NiCo2SiGe (P-6m2, no. 187), under 3 GPa | PET-OMat-S (machine-learned potential) | volume per atom 12.2 Å³ per atom
Bi7O5F11 (C2, no. 5) | r2SCAN0 (remark: it relaxed far from the starting structure) | volume per atom 14.7 Å³ per atom [experiment: volume = 14.85 Å³/atom (293 K, diffraction)]
Ag2SiSe3 (Cc, no. 9), under 1.5 GPa | PET-MAD-S 1.6 (machine-learned potential) | volume per atom 22.9 Å³ per atom
fluorite-type strontium dichloride (Fm-3m, no. 225) | PBEsol | volume per atom 27.5 Å³ per atom [experiment: volume = 28.30 Å³/atom (diffraction)]
RhGa2O6 (Pnnm) | PET-OMat-S (machine-learned potential) | volume per atom 11.1 Å³ per atom
MgAuIn (F-43m, no. 216) | SevenNet-l3i5 (machine-learned potential) | volume per atom 23.3 Å³ per atom
ZrNiCuAl (P63mc) | PET-OMat-S (machine-learned potential) | volume per atom 15.1 Å³ per atom
La2Pt4CuP3 (P-4m2) | r2SCAN | volume per atom 17.9 Å³ per atom
KLa2Te3 (P-3m1) | r2SCAN+rVV10 | volume per atom 36.6 Å³ per atom
HgIn2Ge2Si3As4 (Cc, no. 9) | r2SCAN | volume per atom 24.4 Å³ per atom
Pd9Te (Cmmm) | r2SCAN | volume per atom 15.6 Å³ per atom
MgNiPd2 (P4/mmm, no. 123) | PET-OMat-S (machine-learned potential) | volume per atom 14.3 Å³ per atom